First-principles data

With r2SCAN, we obtain for TiRhIrPt [Pmmm, #47] an average volume per atom of 14 A^3/atom.
Calculations on GaY3N4 [Imm2, #44] with HSE06 yield an average volume per atom of 16 A^3/atom.
Calculations on Si4C3Ge [I-42m, #121] (uniaxial strain ∥ [001]: +1.6%) with r2SCAN yield an average volume per atom of 13 A^3/atom.
With PBEsol, we obtain for Cs2W3O9(TeO3) [P63] an average volume per atom of 16 A^3/atom. When it is measured, the volume is 16.03 Å³/atom (296 K, diffraction).
Calculations on Sc3GeS2 [P-3m1, #164] with HSE06 yield an average volume per atom of 19 A^3/atom.
With HSE12, we obtain for CsLi2Sb [R-3m, #166] an average volume per atom of 32 A^3/atom.
Calculations on MgHf3Mn2 [P4/mmm, #123] with r2SCAN yield an average volume per atom of 18 A^3/atom.
Calculations on Ca2FePtO6 [P21/c] with r2SCAN+U yield an average volume per atom of 11 A^3/atom.
With r2SCAN, we obtain for Mn9Cu2Al5 [P4mm] an average volume per atom of 13 A^3/atom.
Calculations on C8H20O4P2Se5 [P-1] with r2SCAN+rVV10 yield an average volume per atom of 12 A^3/atom.
With r2SCAN, we obtain for Sr2RhPt [Amm2, #38] an average volume per atom of 28 A^3/atom.
With r2SCAN+U+rVV10, we obtain for MgInTiCl6 [Cc, #9] an average volume per atom of 27 A^3/atom.
Calculations on CuZr2N [R-3m, #166] with LDA yield an average volume per atom of 15 A^3/atom.
Calculations on Mn3Si2Se6 [P-31c, #163] with r2SCAN yield an average volume per atom of 22 A^3/atom.
Calculations on CuZrS2 [P3m1] with r2SCAN yield an average volume per atom of 18 A^3/atom.
With r2SCAN, we obtain for Rb2Tl3NpO6 [C2/m, #12] an average volume per atom of 21 A^3/atom.
Calculations on Ga2AlP2As [P3m1, #156] (under biaxial strain of +2.4% in the (0001) plane) with GFN1-xTB (tight binding) yield an average volume per atom of 23 A^3/atom.
With optB86b-vdW, we obtain for Na4Ba2Pb2Te3 [R-3m, #166] an average volume per atom of 35 A^3/atom.
Calculations on LaNbGe3 [P63/mmc, #194] with r2SCAN yield an average volume per atom of 21 A^3/atom.
With r2SCAN, we obtain for Sn6SiO8 [P63mc, #186] an average volume per atom of 18 A^3/atom. In experiments on it, the volume is 18.77 Å³/atom (diffraction).
With r2SCAN+rVV10, we obtain for FeSnAs [P-3m1, #164] an average volume per atom of 19 A^3/atom.
With r2SCAN, we obtain for Pd3Si4 [R-3m, #166] (under biaxial strain of +2.4% in the (0001) plane) an average volume per atom of 16 A^3/atom.
With r2SCANh, we obtain for CdAl4P4Se [R3m, #160] an average volume per atom of 22 A^3/atom.
With r2SCAN, we obtain for Al3As2Sb [P31m, #157] an average volume per atom of 25 A^3/atom.
Calculations on Rb2Li2SeS [P4mm, #99] with r2SCAN+rVV10 yield an average volume per atom of 25 A^3/atom.
Calculations on Cs2Rb3NpS6 [C2/m, #12] with r2SCAN+rVV10 yield an average volume per atom of 34 A^3/atom.
With r2SCAN, we obtain for Ca2FePt3Ge4 [P-4m2, #115] an average volume per atom of 18 A^3/atom.
Calculations on ScAu4Al [F-43m, #216] with PBEsol yield an average volume per atom of 18 A^3/atom.
With r2SCAN, we obtain for TiV2C2 [C2/m] an average volume per atom of 11 A^3/atom.
Calculations on MgSc5Zn4 [P4/mmm, #123] with PBEsol yield an average volume per atom of 19 A^3/atom.
With r2SCAN, we obtain for La3Cu4ScO8 [P63/mmc, #194] an average volume per atom of 17 A^3/atom.
Calculations on SPF3 [Pnma, #62] with SevenNet-0+D3(BJ) (machine-learned potential) (remark: doubtful: it relaxed to a cell whose proportions differ from the given one's by over 8%) yield an average volume per atom of 20 A^3/atom.